Experimental results

As measured, H4CSN2 (P21/c, Z = 4, diffraction) is found to have a cell volume of 380.2 Å³. AuLu (CsCl type, Pm-3m, Z = 1, 298 K) was studied experimentally, and its cell volume equals 42.71 Å³. As measured, BaZnBO3F (P-6, Z = 1, diffraction) is found to have a cell volume of 95.12 Å³. TbCoSi2 (Cmcm, 16 atoms per cell, diffraction) was studied experimentally, and its cell volume equals 260.3 Å³. AgBiSCl2 (orthorhombic Cmcm, Cmcm, 20 atoms per cell, X-ray diffraction) was studied experimentally, and its cell volume equals 480.5 Å³. YMgAg (P-62m, Z = 3, diffraction) was studied experimentally, and its cell volume equals 210.3 Å³. LiBa2N (P42/nmc, Z = 8, 293 K) was studied experimentally, and its cell volume equals 908.3 Å³. As measured, C5H10O3N2 (P212121, Z = 4, 150 K, diffraction) is found to have a cell volume of 690.3 Å³.